formula & symmetry & case & theory & remark & result & experimental value \\
\hline
Sr2MgCrN4 & Pmmn & - & DFT-r2SCAN & - & ν of the strongest IR band 710 cm⁻¹; integrated intensity of the strongest infrared absorption band 2473 km/mol; summed IR intensity ΣI_IR 8655 km/mol; frequency of the highest polar LO mode 951 cm⁻¹ & - \\
orthorhombic PbVO2(SeO3)F & Pbca & r²SCAN-relaxed geometry & r²SCAN0 & - & calculated bandgap energy 4.97 eV & PbVO2(SeO3)F (orthorhombic): band gap = 2.69 eV \\
TlFeAlF6 & C2 & - & r²SCAN+U & - & separation of the two highest valence bands in the VBM spin channel 2.14 eV; separation of the valence-band edges of the two spin channels 1.69 eV & - \\
monoclinic C9H17NO3 & P2_1 & - & DFT-HSE06 & - & calculated smallest direct gap 6.56 eV; calculated energy gap including spin-orbit interaction 6.55 eV & - \\
orthorhombic Si2N2O (disilicon dinitride oxide) & Cmc2_1 & H interstitial complexed with N on the O site & DFT-HSE06 & shallow levels aren't counted & highest stable charge state 1 e; minimum stable charge -2 e & - \\
Y6Ge2SiTe3 & C2/m & - & r²SCAN+rVV10 & - & principal EFG component V_zz at the Ge site 0.50 ×10²¹ V/m²; η_Q(Ge) 0.46; absolute value of the nuclear quadrupole coupling constant of germanium 2.38 MHz; highest Ge NQR frequency 0.389 MHz; principal EFG component V_zz at the Si site 0.21 ×10²¹ V/m²; η_Q(Si) 0.84 & - \\
rhombohedral TlIrO3 & R-3 & - & r²SCAN+rVV10 & - & principal EFG component V_zz at the Tl site 2.06 ×10²¹ V/m²; η_Q(Tl) 0.00; principal EFG component V_zz at the O site -7.57 ×10²¹ V/m²; η_Q(O) 0.32; absolute value of the nuclear quadrupole coupling constant of oxygen 4.69 MHz; highest O NQR frequency 1.38 MHz & - \\
orthorhombic Rh2B & Pnma & B/Rh site exchange, charge: 0 & DFT-r2SCAN & - & energy required to interchange two atoms on nearby lattice sites 3.25 eV & - \\
rhombohedral Mg3BeSTe3 & R3m & - & PET-OMat-S (machine-learned potential) & - & modulus of rigidity (Hill average) 16.92 GPa; Hill-averaged Young's modulus 44.81 GPa; elastic stiffness coefficient c11 68.72 GPa; elastic stiffness coefficient c12 34.88 GPa; elastic stiffness coefficient c13 25.82 GPa; elastic stiffness coefficient c33 72.52 GPa & - \\
monoclinic TaON (tantalum oxynitride) & C2/m & Ti incorporated on the Ta sublattice, 4i site, fractional coordinates 0.19, 0, 0.8, growth regime where this defect forms most readily & r²SCAN with HSE06 band edges & further charges may be stable & formation energy (E_F = E_g/2) 1.58 eV & - \\
rhombohedral SbInTe2 & R-3m & - & PET-OMAD-S (machine-learned potential) & - & elastic stiffness coefficient c44 33.93 GPa; Poisson's ratio (Voigt–Reuss–Hill average) 0.280; polycrystalline longitudinal sound velocity 2.929 km/s; S-wave velocity of the polycrystalline material 1.620 km/s; θ_D from the mean sound velocity 171.9 K & - \\
tetragonal PrScGe & I4/mmm & - & DFT-r2SCAN & 4f moments left out & maximum atomic magnetic moment μ_max 0.26 μB; μ_0M_s 0.15 T; magnitude of the spin polarisation P at the Fermi energy 52 %; energy of the lowest non-ferromagnetic order relative to the ferromagnetic state 14 meV per magnetic atom & saturation moment per atom = 0.7833 μB (polycrystal, 2 K, magnetization) \\
cubic Ti3In & Fm-3m & - & DFT-HSE06 & - & calculated bandgap energy 0.00 eV & - \\
monoclinic BaMnFeF7 & P2_1/c & (010)-oriented surface, F termination above F and Mn, from the bulk band edges & DFT-HSE06 & - & surface ionization energy 7.65 eV & - \\
monoclinic RhTeCl & C2/m & - & r²SCAN+rVV10 & - & second-order elastic constant C46 -4.5 GPa & - \\
tetragonal Cu2AuInS4 & I-42m & - & DFT-r2SCAN & - & λ at the reflectance dip 620 nm; reflectance R(λ_dip) 2 % & - \\
hexagonal Sr2IrAl3 & P6_3/mmc & - & DFT-r2SCAN & - & worst-axis resistivity scaling figure of merit ρ_0 × λ 30.2 ×10⁻¹⁶ Ω m² & - \\
orthorhombic V4W3Rh & Pmmm & - & DFT-r2SCAN & - & worst-axis resistivity scaling figure of merit ρ_0 × λ 11.4 ×10⁻¹⁶ Ω m² & - \\
orthorhombic Sc5Zr3 & Cmmm & - & DFT-r2SCAN & - & plasma frequency 2.39 eV; Fermi velocity v_F (rms) 2.03 ×10⁵ m/s; resistivity–mean free path product (ρλ) 18.9 ×10⁻¹⁶ Ω m²; lowest plasma frequency ω_p 1.97 eV; Drude plasma energy (maximum over directions) 2.71 eV; product of resistivity and electron mean free path along the most favourable axis 14.8 ×10⁻¹⁶ Ω m² & - \\
tetragonal LaAsO4 (lanthanum arsenate) & I4_1/amd & constrained to the LaVO4 lattice & DFT-HSE06 & - & avg. NN distance r_NN 1.827 Å; As-site bond length averaged over the 4 nearest neighbours 1.696 Å & - \\
C15 ZrCo2 & Fd-3m & biaxial ε_∥ = +1.5%, (001) plane & LAK & - & average DOS within approximately ±0.2 eV of the Fermi level 1.259 states/eV per atom & - \\
Al2SiTe6 & C2/c & - & r²SCAN+rVV10 shifted to the HSE06 gap & - & static index of refraction (electronic only) 2.79; high-frequency dielectric constant 7.81; refractive index n (λ = 589 nm) 3.42; long-wavelength Δn 0.508; refractive-index anisotropy at 589 nm 1.047; lowest photon energy with direct absorption coefficient α_dir ≥ 1 μm⁻¹ 2.05 eV & - \\
rhombohedral CsCr(NH3)6(ClO4)2Cl2 & R-3 & - & r²SCAN+SOC & - & orbital moment of Cr for c-axis magnetisation -0.021 μB; m_orb(Cr) for M ∥ a -0.021 μB & - \\
orthorhombic MgSe2O5 (magnesium diselenite) & Pbcn & H interstitial & r²SCAN with HSE06 band edges & - & N_unpaired (q = +1) 0.00; N_unpaired (q = 0) 1; N_unpaired (q = -1) 0.00 & - \\
monoclinic Na4LiNi5O10 & C2/m & - & r²SCAN+U shifted to the HSE06 gap & - & static index of refraction (electronic only) 2.26; high-frequency dielectric constant 5.09; refractive index n (λ = 589 nm) 2.46; long-wavelength Δn 0.527; refractive-index anisotropy at 589 nm 0.616; lowest photon energy with direct absorption coefficient α_dir ≥ 1 μm⁻¹ 2.42 eV & - \\
triclinic CsPb2ScBr8 & P-1 & - & r²SCAN+rVV10 & - & Cs 5p PDOS per atom integrated over occupied states 6.0; VBM-referenced center of mass of the occupied Cs 5p partial DOS -6.70 eV; Pb 6s PDOS per atom integrated over occupied states 2.0; VBM-referenced center of mass of the occupied Pb 6s partial DOS -6.37 eV; Pb 6p PDOS per atom integrated over occupied states 1.4; Sc 3d PDOS per atom integrated over occupied states 1.5 & - \\
triclinic MnV(PO4)2(OH)2 & P-1 & - & r²SCAN+U & - & calculated smallest direct gap 1.34 eV & - \\
glassy Hf0.8Sr0.11Si0.09O1.446N0.296 & - & - & DFT-r2SCAN & a learned potential made the glass & ε_s 17.043 & - \\
tetragonal ScGeTe & P4/nmm & - & PET-OMat-S (machine-learned potential) & - & softest optical mode frequency at q = 0 (negative if unstable) 84.37 cm⁻¹ & - \\
orthorhombic Fe6Rh5Pd & Immm & - & DFT-r2SCAN & - & μ_0M_s 1.84 T; Fermi-level spin polarization -81 % & - \\
scheelite-type yttrium orthovanadate & I4_1/a & under an applied pressure of 6 GPa & vdW-DF & - & calculated bandgap energy 2.95 eV & YVO4 (I41/amd) at ambient pressure: optical gap = 4.0 eV (approximate absorption edge) \\
tetragonal Y4Mg3Fe & P4/mmm & - & DFT-r2SCAN & - & nearest-neighbour Y–Fe distance 3.06 Å; nearest-neighbour Y–Mg distance 3.29 Å & - \\